First-principles data

| formula | symmetry | system | lab value | theory | atomic volume [Å^3/atom] |
|---|---|---|---|---|---|
| RhGdNaH<sub>6</sub> | F-43m | - | - | r²SCAN | 10 |
| Sn<sub>15</sub>Zn<sub>16</sub>AgAs<sub>24</sub>N<sub>8</sub> | P1 | - | - | r²SCAN | 22 |
| CoRuAcO<sub>6</sub> | P312 | -2% biaxial strain in the (10-10) plane | - | GGA-PBEsol | 13 |
| AlAuBa<sub>2</sub> | R3m | - | - | r2SCAN+rVV10 | 40 |
| Pd2CuSn4 | C2/m | - | - | GGA-PBEsol | 20 |
| Sc<sub>2</sub>O<sub>3</sub> | Pbca | +1.2% biaxial strain in the (100) plane | unstrained Sc2O3 (Ia-3): volume 11.80 Å³/atom (diffraction) | rigid-ion Morse (force field) | 12 |
| Mg<sub>2</sub>PbSe<sub>2</sub>Te | Immm | +0.75% uniaxial strain along [001] | - | MACE-MPA-0 (machine-learned potential) | 26 |
| Al<sub>2</sub>MnTe<sub>4</sub> | I-42m | - | - | r2SCAN+rVV10 | 31 |